Calculated properties

Calculations on CuO (cupric oxide) (P4_2/mmc) with r2SCAN yield a shear modulus of 29 GPa and a Young's modulus of 83 GPa. Measurements on CuO (C2/c) find a shear modulus of 47 GPa (polycrystal, measured elastic data extrapolated to full density) and a Young's modulus of 125 GPa (polycrystal, measured elastic data extrapolated to full density).